Experimental results

formula	formation enthalpy (lab-measured) [kJ/mol]
Cu3Pt (Pm-3m)	-43.2
TaB2 (P6/mmm, 298 K)	-194.7
BaS (Fm-3m, 298 K)	-460
NbB2 (P6/mmm, 298 K)	-247
CaTiO3 (Pnma, 298 K)	-1661
Zr2Co (I4/mcm, by direct synthesis calorimetry)	-79.3